First-principles data

Task: estimate the TASK result for titanium dioxide-II.
Answer: theoretical min. direct gap 3.454 eV
As measured, TiO2 (anatase, I41/amd) has a smallest direct gap of 3.5 eV.

Q: What does r2SCAN meta-GGA give for La3Cu2B2N3 [No. 139]?
A: The elastic tensor component C11 is 202 GPa, the elastic tensor component C12 is 127 GPa, the elastic tensor component C13 is 82.5 GPa, the elastic tensor component C33 is 244 GPa, the elastic tensor component C44 is 73.2 GPa and the elastic tensor component C66 is 91.9 GPa.

Q: What does r2SCAN meta-GGA give for Cs4K2Cd2O [No. 12]?
A: The theoretical band gap Eg is 0.00 eV.

Q: What does r2SCAN+rVV10 give for rhombohedral bismuth telluride?
A: The V/N is 35.1 Å³/atom.
In the lab, it shows a volume of 33.95 Å³/atom (diffraction).